Calculated properties

delafossite CoPdO<sub>2</sub> | r²SCAN | plasma frequency 3.8 eV | Fermi velocity v<sub>F</sub> (rms) 0.67 ×10⁶ m/s | logarithmic average phonon frequency ω<sub>log</sub> 21 meV | coupling-weighted RMS phonon energy 29 meV | λ⟨(ħω)²⟩ 52 meV² | phonon energy at 50% of the integrated e-ph coupling strength λ 18 meV [observed: plasma energy 4.13 eV (in the basal plane, at 295 K, from the optical conductivity, on a single crystal)]
CoCrF<sub>6</sub> [P-1] | r²SCAN+U | shear modulus of elasticity 43.9 GPa | Young modulus 98.9 GPa | Poisson's ratio ν 0.13 | D<sub>calc</sub> 4.03 g/cm3 | bulk modulus (K) 38.7 GPa | universal anisotropy index (5G_V/G<sub>R</sub> + K<sub>V</sub>/K<sub>R</sub> − 6) 2.8
orthorhombic Y<sub>3</sub>Ge<sub>5</sub>(001) deposited on cubic BaZrO<sub>3</sub>(100) | r²SCAN+rVV10 with HSE06 band edges (remark: this method failed a lab check: a barrier's change between two metals on one substrate) | n-type barrier height 1.31 eV | p-type barrier height 3.37 eV
Lu<sub>2</sub>ZnO<sub>4</sub> [C2/m], (001) surface, outermost layer O, subsurface Lu, from the bulk band edges | r²SCAN | E<sub>vac</sub> − E<sub>VBM</sub> 6.38 eV
CaAg2SnTe4 [I-42m] | SevenNet-l3i5 (machine-learned potential) | lowest Γ-point phonon frequency excluding acoustic modes (imaginary reported as negative) 15.60 cm-1
non-crystalline Ti<sub>56</sub>Ni<sub>32</sub>Fe<sub>12</sub> | r²SCAN (remark: a learned potential made the glass) | harmonic heat capacity at 100 K 0.276 J/(g K) | harmonic heat capacity at 150 K 0.364 J/(g K) | harmonic heat capacity at 200 K 0.407 J/(g K) | harmonic heat capacity at 250 K 0.430 J/(g K) | harmonic heat capacity at 300 K 0.444 J/(g K) | harmonic heat capacity at 400 K 0.458 J/(g K)
WRu6Ti5 [Cmmm] | vdW-DF2 | density of states N(E) averaged over approximately E<sub>F</sub> ± 0.4 eV 0.834 states/eV per atom
Ca3Rh2Zn3 [Cmcm] | r²SCAN | reflectivity for light of wavelength 450 nm 54 % | reflectivity for light of wavelength 550 nm 56 % | reflectivity for light of wavelength 633 nm 57 % | reflectivity for light of wavelength 650 nm 58 %